Mg2GeSe4 (I-4) by r2SCAN+rVV10 => volume 25.8 Å³ per atom
Ag2SnCl6 (R-3), -1% biaxial strain in the (0001) plane by r2SCAN+D3(BJ) => volume 23.7 Å³ per atom
LaTlSSe (P-6m2) by DFT-PBEsol => volume 29.4 Å³ per atom
Na₂ErWO₄(PO₄) (Ibca) by DFT (r2SCAN) => volume 14.2 Å³ per atom
Na₂AuAs (Cmcm) by DFT-PBEsol => volume 22.2 Å³ per atom
As₃Te₂S₂ (C2/m) by DFT-PBEsol => volume 24.7 Å³ per atom
SrSi (I4₁/acd) by DFT (r2SCAN) => volume 28.0 Å³ per atom [observed: SrSi (Cmcm): volume 27.64 Å³/atom (diffraction)]
AuAlS₂ (R3̄m) by DFT-PBEsol => volume 19.0 Å³ per atom